DFT results

compound & symmetry & system & measured & functional & remark & result \\
\hline
orthorhombic Al₄CoIrY₂ & Amm2, #38 & - & - & r2SCAN & - & Al 3p orbital occupancy per atom 2.2; occupied Al 3p band centre relative to EF -2.94 eV \\
RbLiSnCl4 & P21/m & - & - & r2SCAN+rVV10 & - & electron effective mass along the b axis 1.2 m₀; electron mass 7° off the [101] direction 3.5 m₀; electron mass 11° off the [10−1] direction 3.8 m₀ \\
tetragonal ordered LaIr₂In₀.₅Ga₁.₅ & P-4m2, #115 & - & - & r2SCAN & - & 450 nm reflectance 55 %; 550 nm reflectance 54 %; 633 nm reflectance 55 %; 650 nm reflectance 54 % \\
amorphous GeTe6 & - & - & - & r2SCAN+rVV10 & a learned potential made the glass & density 5.54 g cm⁻³ \\
orthorhombic MgSiZn & Pnma, #62 & - & - & r2SCAN & - & average interband ε₂ between 800 and 2500 nm 9.1 \\
monoclinic Te₃Tl₂ & Cc, #9 & r2SCAN+rVV10 optimized structure & Te3Tl2 (C2/c): band gap = 0.7 eV (single crystal, conductivity and Hall effect) & G0W0@r2SCAN, plus r2SCAN's shift by spin-orbit coupling & - & calculated E_gap 0.57 eV \\
monoclinic Al₂Cu₃GaSe₆ & C2, #5 & iron atom occupying a copper lattice site, lattice site 2a (0 0 0), growth environment most favourable for its incorporation & - & r2SCAN with HSE06 band edges & - & defect formation energy at mid-gap 0.65 eV \\
cubic Ge₆Ir₇Tm₄ & Im-3m, #229 & - & - & r2SCAN & - & Tm 5d orbital occupancy per atom 2.2; occupied Tm 5d band centre relative to EF -3.65 eV; Ir 5d orbital occupancy per atom 8.0; occupied Ir 5d band centre relative to EF -3.07 eV; Ge 4s orbital occupancy per atom 1.3; occupied Ge 4s band centre relative to EF -9.55 eV \\